r²SCAN+rVV10 with HSE06 band edges predicts that Sb on La's site in La3SbS6 [Cmc21] (site 8b at 0.19 0.4 0.08, in the growth that favours it most) (remark: further charges may be stable) has a ΔE_f(q = +1) with the Fermi energy at the VBM of 0.13 eV and a ΔE_f(q = 0) with the Fermi energy at the VBM of 0.42 eV.

r2SCAN meta-GGA predicts that tetragonal Ca3MgAg4 [P4/mmm, tetragonal] has a worst-axis resistivity scaling figure of merit ρ_0 × λ of 13.9 ×10⁻¹⁶ Ω m².

vdW-DF-C09 predicts that the triclinic ZnVO3(0 0 1) surface [P-1, triclinic] (film thickness 15.0 Å) has a total magnetic moment per atom of 0.2 μB/atom.

r2SCAN meta-GGA gives tetragonal HfTa2Mo3 [P4/mmm, tetragonal] a ħω_p (intraband, unscreened) of 6.96 eV, a smallest eigenvalue of the unscreened plasma frequency tensor of 5.80 eV, a position of the lowest plasmon resonance of 14.60 eV, a plasmonic quality factor −ε_1/ε_2 at 633 nm of 0.27, a solar absorptance α_s (opaque) of 33 % and a T_lum (film thickness 10 nm) of 30 %.

r2SCAN meta-GGA gives EuHBr [P4/nmm] a centroid of the Eu-projected phonon DOS of 86 cm^-1, a centroid of the H-projected phonon DOS of 860 cm^-1 and a centroid of the Br-projected phonon DOS of 102 cm^-1.

r²SCAN+rVV10 predicts that Cm2SiI2 [P-3m1] has an electric field gradient V_zz at Si of -0.48 ×10²¹ V/m², an asymmetry parameter of the electric field gradient at Si of 0.00, an electric field gradient V_zz at I of 1.26 ×10²¹ V/m², an asymmetry parameter of the electric field gradient at I of 0.00, a magnitude of e²qQ/h at the I site of 21.0 MHz and a max. NQR freq. (I) of 6.31 MHz.

DFT-LDA predicts that tetragonal CuGaSb [I4mm, tetragonal] has a N(E) within ~0.2 eV of E_F of 0.387 states/eV per atom and an average v_F of 9.221 10⁵ m/s.

an estimate of Ce³⁺'s light (PBEsol ΔSCF and a learned potential's force constants, scaled to measurement) gives monoclinic Rb3GdSc2O6 [C2/m, monoclinic] an estimated Ce³⁺ 5d→4f emission energy of 1.81 eV.

r²SCAN+rVV10 gives tetragonal K2AuCl4 [P4/mmm, tetragonal] an average volume per atom of 29 Å³ per atom.

r²SCAN+rVV10 shifted to the HSE06 gap predicts that tetragonal Mg(ClO2)2·6H2O [P4_2/nmc, tetragonal] has a n(0) of 1.50, a high-frequency relative permittivity of 2.24, a refractive index at 589 nm of 1.51, a Δn(λ → ∞) of 0.038, a Δn at 589 nm of 0.041 and a ν_d of 58.

r2SCAN meta-GGA predicts that crystalline NbZn/amorphous zirconia (remark: a learned potential made the glass; this method failed its lab check) has an eWF of 3.857 eV.

r²SCAN shifted to the HSE06 gap predicts that monoclinic Fr3PuF7 [Cm, monoclinic] has a n(0) of 1.52, a high-frequency relative permittivity of 2.32, a refractive index at 589 nm of 1.53, a Δn(λ → ∞) of 0.018, a Δn at 589 nm of 0.020 and a ν_d of 72.

r2SCAN meta-GGA predicts that tetragonal MgMnRh2 [P4/mmm, tetragonal] has an average Bader volume of Mg of 4.9 Å3, an average Bader volume of Mn of 11.0 Å3 and an average Bader volume of Rh of 20.4 Å3.

r²SCAN+rVV10 with HSE06 band edges gives the zirconium carbide (100)/praseodymium oxychloride (001) interface (remark: this method failed a lab check: a barrier's change between two metals on one substrate; 4f levels left out) an n-type SBH of 1.65 eV and a p-type SBH of 4.24 eV.

r2SCAN meta-GGA gives orthorhombic K2ZnSi2O6 [C222_1, orthorhombic] an average K Bader charge of 0.87 e, an average Zn Bader charge of 1.33 e, an average Si Bader charge of 3.31 e and an average O Bader charge of -1.62 e.

r²SCAN+rVV10 with HSE06 band edges predicts that the point defect Sb_Sn in monoclinic TiSnO3 [P2_1/m, monoclinic] (remark: further charges may be stable) has a ZPL energy for hole capture by the 0 charge state of 2.30 eV, a lattice relaxation energy for hole capture by the 0 charge state of 0.79 eV, an average phonon energy ⟨ħω⟩ for hole trapping at a defect of charge 0 of 74 meV, a lower-bound Huang-Rhys factor for capture of a hole by the defect with charge 0 of 10.7, a classical hole capture barrier (q = 0) of 0.72 eV and a peak photon energy emitted if hole capture by the 0 charge state is radiative of 1.51 eV.